Simulation summary

* D022 TaPd3 (space group I4/mmm, no. 139): revPBE+D3 ΔE_f -0.51 eV per atom [experiment: formation enthalpy -144.4 kJ/mol, or -0.3742 eV/atom (direct synthesis calorimetry at 1473 K)]
* NiAs-type BaO (space group P63/mmc, no. 194), at a pressure of 12 GPa: GGA-PBEsol (remark: doubtful: two programs disagree under PBEsol) harmonic mean of the directional hole effective masses 1.012 mₑ